According to DFT (PBEsol), hcp Mg (P = 1 GPa) has an average volume per atom of 22 Å³/atom. When Mg (P63/mmc) at ambient pressure is measured, the volume is 23.24 Å³/atom (diffraction).

At the r2SCAN+rVV10 level, triclinic Pb5Re2O12 (lead rhenium oxide) in P-1, No. 2 shows an average volume per atom of 18 Å³/atom.

According to DFT (PBE), tetragonal ScAlN2 (scandium aluminum nitride) in P4/mmm, No. 123 (ε_[110] = -0.5%, uniaxial) has an average volume per atom of 10 Å³/atom.

At the GFN1-xTB (tight binding) level, c-BAs (ε_[111] = +1.5%, uniaxial) shows an average volume per atom of 13 Å³/atom. As measured, unstrained BAs (F-43m) has a volume of 13.63 Å³/atom (diffraction).

According to DFT (r2SCAN), antifluorite Na2Se in Fm-3m has an average volume per atom of 26 Å³/atom. Experiment gives it a volume of 26.31 Å³/atom (diffraction).

At the r2SCAN+rVV10 level, cubic intermetallic YbNi in Pm-3m, No. 221 shows an average volume per atom of 18 Å³/atom.

According to r2SCAN+rVV10, rhombohedral BaPtSe6 (barium platinum selenide) in R-3, No. 148 has an average volume per atom of 25 Å³/atom.

According to DFT (r2SCAN), rhombohedral Lu2CdTiO6 (lutetium cadmium titanium oxide) in R3, No. 146 has an average volume per atom of 13 Å³/atom.